Simulation summary

orthorhombic magnesium ferrite (space group Imma)
functional: DFT-r2SCAN
bulk modulus: 184 GPa
expt.: MgFe2O4 (spinel, Fd-3m): bulk modulus = 170.5 GPa (300 K, powder XRD equation of state)

orthorhombic BaV2O6·H2O (space group P212121)
functional: PBE0, Reuss's bound, as under hydrostatic pressure
bulk modulus: 26 GPa

trigonal Nb5TaC3N3 (space group P3m1)
functional: DFT-PBEsol
bulk modulus: 329 GPa

trigonal BiNiTe (space group P3m1)
functional: r2SCAN+rVV10
bulk modulus: 52 GPa